First-principles data

Formula  Space group  System  Theory  Result  measured
manganese aluminum boride MAB phase  -  spin-restricted  DFT-r2SCAN  shear modulus G 194 GPa; tensile modulus 466 GPa  Mn2AlB2 (Cmmm): shear modulus 102 GPa (with 9 to 12 vol% of impurity phases, at 300 K, by resonant ultrasound spectroscopy, on a polycrystal), Young's modulus 243 GPa (with 9 to 12 vol% of impurity phases, at 300 K, by resonant ultrasound spectroscopy, on a polycrystal)
tetragonal yttrium dicarbide  I4/mmm, no. 139  -  DFT-r2SCAN  ρ_calc 4.49 g cm⁻³; cohesive energy per atom 6.81 eV atom⁻¹; density of states at the Fermi level 0.247 per eV per atom  density 4.53 g/cm³ (tetragonal, theoretical), cohesive energy 6.81 eV per atom (tetragonal, atomization energy from thermochemical data at 298 K)
TaReO2(PO4)2  P-1, no. 2  -  DFT-r2SCAN  calculated band-gap energy 0.3 eV  -
WTeS  R3m, no. 160  -  r2SCAN+D4  calculated difference between the minimum direct gap and the fundamental band gap of the freestanding monolayer 0.35 eV; single-layer E_vac − E_VBM (E_vac − EF for a metal) 5.14 eV; vacuum potential step across an isolated monolayer 1.48 eV; calculated ΔEg (free-standing 1L − bulk) 0.53 eV; isolated-layer net areal moment density m/A 0 μB per nm²  -
CaCu2P2  I4/mmm, no. 139  -  r2SCAN, from the optical spectrum  Drude plasma frequency 2.92 eV  -
zincblende cadmium(II) sulfide  F-43m, no. 216  uniaxial strain ε = +1.2% along [111]  HSE06@PBE  calculated band-gap energy 2.0 eV  unstrained CdS (sphalerite, F-43m): band gap 2.4 eV
Zr2MoC  P63/mmc  -  RPBE  calculated band-gap energy 0.0 eV  -
Li3Ni2SbO6  C2/m, no. 12  -  DFT-PBE  magnetic moment per atom 0.0 μ_B/atom  -
Os3Ir2Cu3  P-6m2, no. 187  -  DFT-r2SCAN  compression modulus 282 GPa  -
Li3Ga2  R-3m, no. 166  -  DFT-r2SCAN  ρph(300 K) in the ab plane 11.34 uOhm cm; ρc (phonon-limited, 300 K) 15.37 uOhm cm; λe-ph 0.368; 300 K electron mean free path 12.82 nm  -
europium manganite (EuMnO3)  Pnma, no. 62  -  DFT-PBE  magnetic moment per atom 0.6 μ_B/atom  -
Ti5Si3  P63/mcm  -  DFT-r2SCAN  magnetic moment per atom 0.0 μ_B/atom  -